First-principles data

According to r2SCAN, iron diantimonide (I4/mcm) (remark: without LO-TO splitting) has a highest Γ-point phonon frequency of 144 cm⁻¹. As measured, FeSb2 (orthorhombic Pnnm) has a highest zone-centre phonon of 269.1 cm⁻¹ (single crystal, 295 K, infrared reflectance). According to PBEsol, bct silicon (I4/mmm) (uniaxial [001] strain of +1.5%, laterally clamped) (remark: doubtful: the gap is so narrow that the bands may be crossed or inverted) has a calculated smallest direct gap of 0.106 eV. In experiments on unstrained Si (Fd-3m), the smallest direct gap is 3.4 eV (300 K). At the r2SCAN level, RhPt2Au (R-3m) shows a saturation magnetization of 0.38 T and a spin polarization P at the Fermi energy of -16 %. At the r²SCAN+rVV10 level, Li2HgBr4 (I-4) shows a F_vib including zero-point energy at 50 K of 26 meV/atom, a F_vib including zero-point energy at 100 K of 18 meV/atom, a F_vib including zero-point energy at 200 K of -11 meV/atom, a F_vib including zero-point energy at 298 K of -51 meV/atom, a F_vib including zero-point energy at 600 K of -214 meV/atom and a F_vib including zero-point energy at 1000 K of -491 meV/atom. At the HSE06 level, rock-salt GaTe (Fm-3m) shows a density of states within about 0.2 eV of the Fermi energy of 0.361 states/eV per atom and a Fermi-surface average of vF of 12.52 10⁵ m/s. According to r2SCAN, La2Au4ZnGa3 (P-4m2) has a n(Zn 3d) per atom summed over filled states of 10, an occupied Zn 3d band center relative to the Fermi level of -7.44 eV, a n(Ga 4s) per atom summed over filled states of 1.3, an occupied Ga 4s band center relative to the Fermi level of -6.58 eV, a n(Ga 4p) per atom summed over filled states of 2.5 and an occupied Ga 4p band center relative to the Fermi level of -2.92 eV. At the r2SCAN level, TlTaS3 (Pnma) shows a F_vib including zero-point energy at 50 K of 31 meV/atom, a F_vib including zero-point energy at 100 K of 25 meV/atom, a F_vib including zero-point energy at 200 K of 0.0 meV/atom, a F_vib including zero-point energy at 298 K of -34 meV/atom, a F_vib including zero-point energy at 600 K of -182 meV/atom and a F_vib including zero-point energy at 1000 K of -437 meV/atom. At the r²SCAN shifted to the HSE06 gap level, BiAuOS (P21) shows a refractive index n (λ → ∞) of 2.80, an ε∞ of 7.84, a n at 589 nm of 3.17, a long-wavelength birefringence of 0.067, a Δn at 589 nm of 0.161 and a direct absorption onset at α = 1 μm⁻¹ of 2.16 eV.